DFT results

compound  space group  system  measured  theory  remark  result
alpha-MoB2  P6/mmm  at 15 GPa  MoB2 (phase not stated) at ambient pressure: Young's modulus = 569 GPa  DFT-PBEsol  -  D(E) averaged from about 0.2 eV below to about 0.2 eV above EF 0.459 states/eV per atom; Fermi-surface average of vF 6.850 10⁵ m/s; GH 192.1 GPa; Young's modulus (Voigt–Reuss–Hill average) 493.1 GPa; elastic stiffness constant C11 696.7 GPa; elastic stiffness constant C12 178.7 GPa
B2 CoAl  Pm-3m  +0.8% (001) biaxial strain  -  DFT-PBEsol  -  D(E) averaged from about 0.2 eV below to about 0.2 eV above EF 0.434 states/eV per atom; Fermi-surface average of vF 3.157 10⁵ m/s; orientationally averaged unscreened plasma frequency 3.985 eV; ωp (basal plane) 4.008 eV; c-axis unscreened plasma energy 3.938 eV; ρ × λ (directional average) 17.05 10⁻¹⁶ Ω m²
NiAs-type ScTe  P63/mmc  -  -  optB88-vdW  -  D(E) averaged from about 0.2 eV below to about 0.2 eV above EF 0.803 states/eV per atom; Fermi-surface average of vF 3.294 10⁵ m/s
NaTaAs2 (sodium tantalum arsenide)  R-3m  -  -  DFT (LDA)  -  D(E) averaged from about 0.2 eV below to about 0.2 eV above EF 0.375 states/eV per atom; Fermi-surface average of vF 5.052 10⁵ m/s
face-centered cubic Li  -  -  -  WC  -  D(E) averaged from about 0.2 eV below to about 0.2 eV above EF 0.495 states/eV per atom; Fermi-surface average of vF 7.987 10⁵ m/s
D022 VAl3  -  +3% [110] uniaxial strain  -  DFT-r2SCAN  doubtful  D(E) averaged from about 0.2 eV below to about 0.2 eV above EF 0.165 states/eV per atom
hexagonal TaB2  -  -  -  DFT-r2SCAN  -  D(E) averaged from about 0.2 eV below to about 0.2 eV above EF 0.319 states/eV per atom; Fermi-surface average of vF 9.081 10⁵ m/s; orientationally averaged unscreened plasma frequency 9.349 eV; ωp (basal plane) 9.206 eV; c-axis unscreened plasma energy 9.629 eV; ρ × λ (directional average) 5.726 10⁻¹⁶ Ω m²
antiperovskite MgCNi3  -  pressurized to 3 GPa  MgCNi3 (Pm-3m) at ambient pressure: plasma energy = 2.11 eV (polycrystal, 300 K, Drude-Lorentz fit to infrared conductivity)  DFT-r2SCAN  -  D(E) averaged from about 0.2 eV below to about 0.2 eV above EF 0.832 states/eV per atom; orientationally averaged unscreened plasma frequency 3.493 eV; ρ × λ (directional average) 10.98 10⁻¹⁶ Ω m²
TiTaGe2 (titanium tantalum germanide)  R-3m  -  -  DFT-PBE  -  D(E) averaged from about 0.2 eV below to about 0.2 eV above EF 0.614 states/eV per atom; Fermi-surface average of vF 4.003 10⁵ m/s; GH 51.45 GPa; Young's modulus (Voigt–Reuss–Hill average) 136.2 GPa; elastic stiffness constant C11 196.1 GPa; elastic stiffness constant C12 76.09 GPa
MoP (molybdenum phosphide)  P-6m2  pressurized to 2 GPa  -  AM05  -  D(E) averaged from about 0.2 eV below to about 0.2 eV above EF 0.372 states/eV per atom; Fermi-surface average of vF 6.462 10⁵ m/s; orientationally averaged unscreened plasma frequency 5.645 eV; ωp (basal plane) 5.341 eV; c-axis unscreened plasma energy 6.209 eV; ρ × λ (directional average) 10.95 10⁻¹⁶ Ω m²
omega-phase Ti  -  -  -  DFT (LDA)  -  D(E) averaged from about 0.2 eV below to about 0.2 eV above EF 1.006 states/eV per atom; Fermi-surface average of vF 2.339 10⁵ m/s
purple plague (AuAl2)  Fm-3m  on the lattice of AuGa2  -  DFT-PBEsol  -  D(E) averaged from about 0.2 eV below to about 0.2 eV above EF 0.308 states/eV per atom; Fermi-surface average of vF 10.86 10⁵ m/s
epsilon-Ti2N  P42/mnm  +2.4% (001) biaxial strain  -  AM05  -  D(E) averaged from about 0.2 eV below to about 0.2 eV above EF 0.484 states/eV per atom
ZrVC2  P4/mmm  -  -  DFT-PBEsol  -  D(E) averaged from about 0.2 eV below to about 0.2 eV above EF 0.465 states/eV per atom; Fermi-surface average of vF 4.099 10⁵ m/s; GH 182.6 GPa; Young's modulus (Voigt–Reuss–Hill average) 443.5 GPa; elastic stiffness constant C11 490.4 GPa; elastic stiffness constant C12 169.0 GPa
C15 HfZn2  Fd-3m  +0.8% (001) biaxial strain  -  DFT (LDA)  -  D(E) averaged from about 0.2 eV below to about 0.2 eV above EF 1.105 states/eV per atom; strain energy Es 1.808 meV/atom; half-trace of the in-plane stress tensor (compression negative) 2.297 GPa
antifluorite Mg2Pb  -  -  -  SCAN  -  D(E) averaged from about 0.2 eV below to about 0.2 eV above EF 0.094 states/eV per atom
ScAu4 intermetallic  I4/m  -  -  DFT (LDA)  -  D(E) averaged from about 0.2 eV below to about 0.2 eV above EF 0.270 states/eV per atom
hcp Re  -  pressurized to 5 GPa  -  rev-vdW-DF2  -  D(E) averaged from about 0.2 eV below to about 0.2 eV above EF 0.791 states/eV per atom
sobolevskite (PdBi)  -  fixed PdTe cell  -  DFT-PBE  -  D(E) averaged from about 0.2 eV below to about 0.2 eV above EF 0.452 states/eV per atom; Fermi-surface average of vF 8.643 10⁵ m/s
TaNbCN  P3m1  -  -  BLYP  -  D(E) averaged from about 0.2 eV below to about 0.2 eV above EF 0.548 states/eV per atom; Fermi-surface average of vF 3.710 10⁵ m/s
NaCl-type LaP  -  pressurized to 8 GPa  -  DFT (LDA)  doubtful  D(E) averaged from about 0.2 eV below to about 0.2 eV above EF 0.142 states/eV per atom
PtCuAl3  P3m1  on the lattice of CoCuAl3  -  DFT-PBE  -  D(E) averaged from about 0.2 eV below to about 0.2 eV above EF 0.203 states/eV per atom
L12 ScAl3  -  -  shear modulus = 68 GPa (L1_2, 298 K), Young's modulus = 164.2 GPa (polycrystal, ultrasonic pulse echo)  DFT-PBEsol  -  D(E) averaged from about 0.2 eV below to about 0.2 eV above EF 0.316 states/eV per atom; Fermi-surface average of vF 7.531 10⁵ m/s; GH 73.43 GPa; Young's modulus (Voigt–Reuss–Hill average) 173.9 GPa; elastic stiffness constant C11 185.3 GPa; elastic stiffness constant C12 45.15 GPa
Mo  -  strained +1.5% in shear between [110] and [001]  Mo (Im-3m): product of resistivity and mean free path = 7.7 10⁻¹⁶ Ω m² (film, 295 K, by Fuchs' model, Fuchs-Sondheimer fit of resistivity against thickness); unstrained Mo (Im-3m): plasma energy = 7.2 eV (295 K, Drude fit)  DFT-PBEsol  -  D(E) averaged from about 0.2 eV below to about 0.2 eV above EF 0.612 states/eV per atom; Fermi-surface average of vF 8.088 10⁵ m/s; orientationally averaged unscreened plasma frequency 8.873 eV; ρ × λ (directional average) 5.825 10⁻¹⁶ Ω m²; strain energy Es 1.323 meV/atom; shear component of the stress tensor 1.711 GPa
C54-TiSi2  -  -  -  BLYP  -  D(E) averaged from about 0.2 eV below to about 0.2 eV above EF 0.390 states/eV per atom
WZrTi2N2 (tungsten zirconium titanium nitride)  Amm2  fixed HfZrTi2N2 cell  -  LAK  -  D(E) averaged from about 0.2 eV below to about 0.2 eV above EF 0.534 states/eV per atom
Al  -  -  plasma energy = 12.3 eV (Drude fit to optical data), product of resistivity and mean free path = 7.6 10⁻¹⁶ Ω m² (single crystal, by Fuchs' model, residual resistivity against thickness)  DFT-r2SCAN  -  D(E) averaged from about 0.2 eV below to about 0.2 eV above EF 0.359 states/eV per atom; orientationally averaged unscreened plasma frequency 12.33 eV; ρ × λ (directional average) 5.408 10⁻¹⁶ Ω m²
TaVC2 (tantalum vanadium carbide)  R3m  fixed TaSiC2 cell  -  DFT-r2SCAN  -  D(E) averaged from about 0.2 eV below to about 0.2 eV above EF 0.464 states/eV per atom; Fermi-surface average of vF 3.979 10⁵ m/s
NbCu  P63/mmc  -  -  vdW-DF2  doubtful  D(E) averaged from about 0.2 eV below to about 0.2 eV above EF 0.909 states/eV per atom; Fermi-surface average of vF 2.286 10⁵ m/s
TaNi2Ga  Fm-3m  -  -  DFT-PBEsol  -  D(E) averaged from about 0.2 eV below to about 0.2 eV above EF 0.544 states/eV per atom; Fermi-surface average of vF 3.688 10⁵ m/s; GH 45.58 GPa; Young's modulus (Voigt–Reuss–Hill average) 127.7 GPa; elastic stiffness constant C11 234.3 GPa; elastic stiffness constant C12 205.3 GPa
CaYGeH  P-6m2  -  -  DFT (LDA)  -  D(E) averaged from about 0.2 eV below to about 0.2 eV above EF 0.128 states/eV per atom
TiSSe  -  ultrathin sheet  -  DFT (LDA)  -  D(E) averaged from about 0.2 eV below to about 0.2 eV above EF 0.276 states/eV per atom